- Mg3MoO6 in R3: r²SCAN energy of formation -2.6 eV/atom
- InOsO4 in #14: r²SCAN energy of formation -1.4 eV/atom
- CaRhO3 in Cmcm: vdW-DF-C09 (remark: doubtful: it includes the strain energy of another functional's geometry) energy of formation -2.1 eV/atom
- K2CsOI in #123: SevenNet-l3i5 (machine-learned potential) energy of formation -1.3 eV/atom
- FeP3N6 in #2: r2SCAN+rVV10 energy of formation -0.4 eV/atom
- ordered W0.5Mo0.5Pd2 in #123: r²SCAN energy of formation -0.1 eV/atom
- Ru3AlSi2 in #123: r²SCAN energy of formation -0.7 eV/atom
- C20H18N4NiO6 in #2: r2SCAN+rVV10 energy of formation -0.3 eV/atom
- Co2FeSi in Fm-3m: PET-OMat (a learned potential that was trained on PBE), at its own relaxed structure and not DFT's energy of formation -0.4 eV/atom; vs experiment: formation enthalpy = -154 kJ/mol, or -0.398 eV/atom (powder, 298 K, high-temperature direct synthesis calorimetry)